First-principles data

formula, symmetry, method, result, experiment
YPt₉Sn₂, P4/mmm, DFT-r2SCAN, shear modulus 66.8 GPa; Young's modulus 181 GPa; Poisson ratio 0.36; density 17.4 g/cm³; hydrostatic bulk modulus 208 GPa; universal anisotropy index 0.35, -
ScNiIrIn, F4̄3m, DFT-r2SCAN, shear modulus 27.6 GPa; Young's modulus 78.4 GPa; Poisson ratio 0.42; density 10.6 g/cm³; hydrostatic bulk modulus 160 GPa; universal anisotropy index 68, -
CsTl(BH₄)₂, R3̄m, DFT-r2SCAN, shear modulus 6.7 GPa; Young's modulus 17.4 GPa; Poisson ratio 0.30; density 3.48 g/cm³; hydrostatic bulk modulus 14.7 GPa; universal anisotropy index 2.5, -
Hf2ZrC2, R-3m, DFT-r2SCAN, shear modulus 70 GPa; Young's modulus 185 GPa, -
TaMo₆, R3̄, DFT-r2SCAN, shear modulus 120 GPa; Young's modulus 313 GPa; Poisson ratio 0.30; density 11.3 g/cm³; hydrostatic bulk modulus 263 GPa; universal anisotropy index 0.27, -
Mg₁₄NiMnO₁₆, Pmmm, r2SCAN+U, shear modulus 127 GPa; Young's modulus 305 GPa; Poisson ratio 0.20; density 3.92 g/cm³; hydrostatic bulk modulus 169 GPa; universal anisotropy index 0.13, -
Gd6Co2Al, Immm, DFT-r2SCAN, shear modulus 24.3 GPa; Young's modulus 62.4 GPa; Poisson ratio 0.28; density 7.80 g/cm³; hydrostatic bulk modulus 47.2 GPa; universal anisotropy index 0.29, -
CaMnSi, P4/nmm, r2SCAN+rVV10, shear modulus 46.3 GPa; Young's modulus 110 GPa; Poisson ratio 0.19; density 3.32 g/cm³; hydrostatic bulk modulus 59.9 GPa; universal anisotropy index 0.31, -
magnesium manganite (MgMn₂O₄), I4₁/a, r2SCAN+U, shear modulus 60.2 GPa; Young's modulus 161 GPa; Poisson ratio 0.33; density 4.35 g/cm³; hydrostatic bulk modulus 161 GPa; universal anisotropy index 1.0, "MgMn2O4 (tetragonal spinel, I41/amd): bulk modulus = 156 GPa (high-pressure synchrotron powder XRD)"
MgRh₃Sn₂, Cmmm, DFT-r2SCAN, shear modulus 66.4 GPa; Young's modulus 175 GPa; Poisson ratio 0.32; density 9.83 g/cm³; hydrostatic bulk modulus 163 GPa; universal anisotropy index 0.51, -
Ag2HgSiSeS3, Cm, DFT-r2SCAN, shear modulus 15.7 GPa; Young's modulus 42.9 GPa; Poisson ratio 0.37; density 5.56 g/cm³; hydrostatic bulk modulus 52.9 GPa; universal anisotropy index 0.62, -
Ga₃AlO₆, Pna2₁, r2SCAN+rVV10, shear modulus 93 GPa; Young's modulus 242 GPa, -
BiPoONF₂, Pmm2, DFT-r2SCAN, shear modulus 39 GPa; Young's modulus 105 GPa, -
Y₂SiSe, Cmcm, r2SCAN+rVV10, shear modulus 55 GPa; Young's modulus 135 GPa, -
ZrTaNb6, Amm2, DFT-r2SCAN, shear modulus 27.6 GPa; Young's modulus 78.3 GPa; Poisson ratio 0.42; density 9.28 g/cm³; hydrostatic bulk modulus 161 GPa; universal anisotropy index 1.4, -
Zr₄Co₇Ge₆, Im3̄m, DFT-r2SCAN, shear modulus 106 GPa; Young's modulus 262 GPa; Poisson ratio 0.23; density 8.32 g/cm³; hydrostatic bulk modulus 164 GPa; universal anisotropy index 0.07, -
Tl₂AgAl₃Si₃O₁₂, Cc, DFT-r2SCAN, shear modulus 26 GPa; Young's modulus 59 GPa, -
hexagonal yttrium oxide, P3̄m1, DFT-r2SCAN, shear modulus 52 GPa; Young's modulus 140 GPa, "Y2O3 (Ia-3): Young's modulus = 181.1 GPa (polycrystal, 293 K); Y2O3 (cubic, Ia-3): shear modulus = 65.5 GPa (polycrystal, 298 K, resonance)"
barium hexafluoroantimonate (BaSb₂F₁₂), P1̄, r2SCAN+rVV10, shear modulus 17 GPa; Young's modulus 43 GPa, -
Y₄Ru₇Ge₆, Im3̄m, DFT-r2SCAN, shear modulus 84.2 GPa; Young's modulus 214 GPa; Poisson ratio 0.27; density 8.60 g/cm³; hydrostatic bulk modulus 153 GPa; universal anisotropy index 0.08, -
Sc₄Pd₂Al, R3̄m, DFT-r2SCAN, shear modulus 23.6 GPa; Young's modulus 64.9 GPa; Poisson ratio 0.38; density 4.98 g/cm³; hydrostatic bulk modulus 86.7 GPa; universal anisotropy index 2.2, -
Pd₂Zn₂In, P4/mbm, DFT-r2SCAN, shear modulus 33.3 GPa; Young's modulus 91.4 GPa; Poisson ratio 0.37; density 9.45 g/cm³; hydrostatic bulk modulus 116 GPa; universal anisotropy index 0.93, -
Sc₆Pd₇Al₁₆, Fm3̄m, DFT-r2SCAN, shear modulus 68.6 GPa; Young's modulus 174 GPa; Poisson ratio 0.26; density 5.03 g/cm³; hydrostatic bulk modulus 123 GPa; universal anisotropy index 0.22, -
CsAlS2, C2/c, DFT-r2SCAN, shear modulus 17 GPa; Young's modulus 42 GPa, -
Fe₃Co₃Si₂, R3m, r2SCAN+rVV10, shear modulus 129 GPa; Young's modulus 329 GPa, -
Nb₂PdS₅, C2/m, DFT-r2SCAN, shear modulus 19.9 GPa; Young's modulus 54.2 GPa; Poisson ratio 0.36; density 4.88 g/cm³; hydrostatic bulk modulus 56.6 GPa; universal anisotropy index 30, -
Ag2AsSe3, Imm2, r2SCAN+rVV10, shear modulus 7.0 GPa; Young's modulus 20.0 GPa; Poisson ratio 0.42; density 5.80 g/cm³; hydrostatic bulk modulus 34.6 GPa; universal anisotropy index 12, -
TiPd₆In, P4/mmm, DFT-r2SCAN, shear modulus 66.1 GPa; Young's modulus 176 GPa; Poisson ratio 0.33; density 10.8 g/cm³; hydrostatic bulk modulus 175 GPa; universal anisotropy index 0.87, -
Ba3La2Cr2Ti3O15, Cmmm, r2SCAN+U, shear modulus 116 GPa; Young's modulus 288 GPa; Poisson ratio 0.24; density 6.34 g/cm³; hydrostatic bulk modulus 186 GPa; universal anisotropy index 0.01, -
Pd2ZnIn, P4/mmm, DFT-r2SCAN, shear modulus 30.2 GPa; Young's modulus 84.7 GPa; Poisson ratio 0.40; density 10.4 g/cm³; hydrostatic bulk modulus 145 GPa; universal anisotropy index 6.7, -
GdAlO3 perovskite, Pnma, DFT-r2SCAN, shear modulus 123 GPa; Young's modulus 307 GPa; Poisson ratio 0.25; density 7.44 g/cm³; hydrostatic bulk modulus 202 GPa; universal anisotropy index 0.22, "shear modulus = 120 GPa (perovskite, isotropic aggregate value), density = 7.44 g/cm³ (perovskite), bulk modulus = 191 GPa (orthorhombic perovskite, single crystal, single-crystal XRD)"
Rh₃In₃Ga, R3̄m, DFT-r2SCAN, shear modulus 45.5 GPa; Young's modulus 124 GPa; Poisson ratio 0.36; density 9.73 g/cm³; hydrostatic bulk modulus 147 GPa; universal anisotropy index 2.4, -